Formula; Space group; System; lab value; Functional; Theoretical band gap [eV]
SrRu2As2; I4/mmm; -; band gap = 0 eV (a metal, no gap); PBE; 0.00
LaAuGe; P63mc; -0.8% uniaxial strain along [0001]; -; revPBE; 0.00
InGaN2; P3m1; -; In0.5Ga0.5N (alloy, wurtzite, P63mc): band gap = 1.75 eV (film, 295 K, optical absorption); HSE06; 1.45
alpha-cristobalite germanium dioxide; P41212; (001) facet, 7.2 Å thick layer; bulk GeO2 (amorphous): optical gap = 5.6 eV (absorption edge, fused glass); HSE06@PBE; 4.08